Computed values

[r²SCAN+U] Sr6Mn5O15 (space group R32): Sr root mean square displacement (1D RMSD) at 0 K = 0.041 angstrom, Mn root mean square displacement (1D RMSD) at 0 K = 0.037 angstrom, O root mean square displacement (1D RMSD) at 0 K = 0.059 angstrom
[r²SCAN with spin–orbit coupling] TaNiP2 (space group Pnma) (remark: The undoped crystal's own electrons and holes change the coefficient by 10 μV/K or more up to 10²¹ per cm³ at 300 K, up to 10²¹ at 600 K and up to 10²¹ at 900 K, and the second set's often at heavier doping and lower temperature too. Those values hang on the overlap, and on giving electrons and holes the same relaxation time. r2SCAN can close a real gap): ratio of electrical conductivity to relaxation time at 300 K without doping = 160 ×10¹⁸ per Ω m s, ratio of electrical conductivity to relaxation time at 600 K without doping = 160 ×10¹⁸ per Ω m s, ratio of electrical conductivity to relaxation time at 900 K without doping = 160 ×10¹⁸ per Ω m s
[r2SCAN meta-GGA] TaFeSi (space group P-62m): ρ × λ (worst axis) = 51.1 ×10⁻¹⁶ Ω m²
[HSE06 hybrid DFT] In2Al3As3P2 (space group Imm2), at 2 GPa: theoretical VBM–CBM gap = 1.90 eV
[r2SCAN meta-GGA] Au3ZnGa (space group P2_1/m): Ga quadrupolar coupling constant CQ (absolute value) = 21.9 MHz, highest-frequency Ga NQR line = 12.2 MHz
[r²SCAN+rVV10 with HSE06 band edges] antimonselite (antimony selenide), Se on the Sb site, 4c site (0.03, 0.25, 0.17), most favorable growth conditions for this defect (remark: further charges may be stable): defect formation energy ΔHD,q (q = +1, EF = EV) = 0.34 eV, defect formation energy ΔHD,q (q = 0, EF = EV) = 0.88 eV, defect formation energy ΔHD,q (q = -1, EF = EV) = 1.32 eV
[HSE06 hybrid DFT] CuNiInF6 (space group P-31c): theoretical VBM–CBM gap = 1.47 eV
[r2SCAN meta-GGA] Sm3MnAlS7 (space group P6_3): formation energy from the elements = -1.97 eV atom⁻¹
[r2SCAN meta-GGA] ZrMnSi2 (space group Immm), (001) surface, ending in ZrSi2 over 2 Zr: work function = 4.12 eV
[r2SCAN meta-GGA] BaAu2Al3 (space group C2/m): ρ × λ (worst axis) = 35.6 ×10⁻¹⁶ Ω m²
[r2SCAN meta-GGA] Sc2CuZn (space group Fm-3m): dNN(Sc–Cu) = 2.85 angstrom, dNN(Sc–Zn) = 2.85 angstrom
[B3LYP] yttrium nickel borocarbide (space group I4/mmm): Debye temperature = 511 K; vs lab value: Debye temperature 490 K (calorimetric, specific heat)
[r²SCAN+U] MgNiAu2O6 (space group C2/c): spin polarization P at the Fermi energy = 100 %
[PBEsol+U] EuIr4In2Ge4 (space group I-42m): static εr = 38.4
[r2SCAN meta-GGA] ScMg2Ag3 (space group P4/mmm): bulk modulus K = 73 GPa
[PBEsol on HSE06 bands with spin–orbit coupling] 2H-WS2 (space group P63/mmc), electrons: drift mobility μd at T = 300 K = 200 cm²/(V s), weighted mobility (T = 300 K) = 470 cm²/(V s), diffusion coefficient D at 300 K = 5.2 cm²/s, τm(300 K) = 63 fs, acoustic phonon contribution to resistivity (to the nearest 5%) = 25, conductivity mass (300 K) = 0.56 mₑ
[r2SCAN meta-GGA] La2RuGa (space group P21/m): lightness in the CIE L*a*b* color space = 79, a* value = 1, CIELAB b* = -1, colour coordinate C* (CIELAB) = 1
[r2SCAN meta-GGA] Sc3Ni7B2 (space group R-3m): average net Bader charge per Sc atom = 1.55 e, average net Bader charge per Ni atom = -0.58 e, average net Bader charge per B atom = -0.31 e
[PET-OMat-S (machine-learned potential)] MnPd5P (space group P4/mmm): Hill shear modulus = 56.28 GPa, modulus of elasticity (Hill average) = 150.1 GPa, second-order elastic constant C11 = 208.5 GPa, second-order elastic constant C12 = 137.7 GPa, second-order elastic constant C13 = 107.7 GPa, second-order elastic constant C33 = 227.6 GPa
[r2SCAN meta-GGA] K2TeO2F4 (space group I4/m): E_above_hull = 0.0 meV/atom, energy of cohesion = 3.69 eV atom⁻¹, density = 3.39 g/cm^3, formation energy with SOC = -2.223 eV atom⁻¹
[r2SCAN meta-GGA] SrMg4Sn3 (space group P4/mmm): occupation n_5s per Sn atom = 1.6, centroid of the occupied Sn 5s PDOS (EF = 0) = -7.92 eV, occupation n_5p per Sn atom = 4.3, centroid of the occupied Sn 5p PDOS (EF = 0) = -2.54 eV
[TM] Au2InSb (space group P-1) (remark: doubtful: it includes the strain energy of another functional's geometry): formation energy from the elements = -0.07 eV atom⁻¹
[r2SCAN meta-GGA] Y3Cu2Zn4 (space group C2/m): bare intraband plasma frequency ħω_p = 4.74 eV, smallest principal value of unscreened ħω_p = 4.35 eV, lowest plasmon excitation energy = 12.88 eV, −ε1/ε2 at 633 nm = 1.3, solar absorptance αs (opaque) = 30 %, daylight transmission at 10 nm thickness = 48 %
[DFT (PBEsol)] MgCdHgZnSe4 (space group Pm) (remark: doubtful): average high-frequency dielectric constant = 7.976, n∞ (orientational average) = 2.824
[r2SCAN meta-GGA] MgZnGeSiAs4 (space group I-4), -1.2% uniaxial deformation along [110]: atomic volume = 22.9 Å3/atom
[HSE06 hybrid DFT] Sc3InGa2N6 (space group P3m1), at the lattice parameters of Sc3InAl2N6: theoretical minimum direct energy gap = 2.107 eV
[r²SCAN with HSE06 band edges] Sc3InS6 (space group R3), In on the S site, 9b position, fractional coordinates 0.01, 0.31, 0.1, optimal growth conditions for forming the defect (remark: further charges may be stable): defect formation energy ΔHD,q (q = +3, EF = EV) = -2.03 eV, defect formation energy ΔHD,q (q = +2, EF = EV) = -0.50 eV, defect formation energy ΔHD,q (q = +1, EF = EV) = 1.08 eV, defect formation energy ΔHD,q (q = 0, EF = EV) = 3.46 eV
[r2SCAN meta-GGA] TiGe2O6 (space group Pmn21): optical dielectric constant calculated with r2SCAN = 4.92
[MACE-MPA-0+D3(BJ) (machine-learned potential)] PtSeSO8 (space group Cm): bulk modulus K = 16 GPa
[r2SCAN meta-GGA] CaTcSiO5 (space group C2/c): atomic volume = 11.8 Å3/atom
[r2SCAN meta-GGA] Ag3Au4Ge (space group I4/mmm): bare intraband plasma frequency ħω_p = 6.26 eV, smallest principal value of unscreened ħω_p = 5.48 eV, −ε1/ε2 at 633 nm = 0.89, solar absorptance αs (opaque) = 26 %, daylight transmission at 10 nm thickness = 26 %, width of the hyperbolic region = 0.00 eV
[r²SCAN+rVV10] C11H12N2O2 (space group P2_1): occupation n_2p per N atom = 3.7, occupied N 2p band centre relative to the VBM = -5.78 eV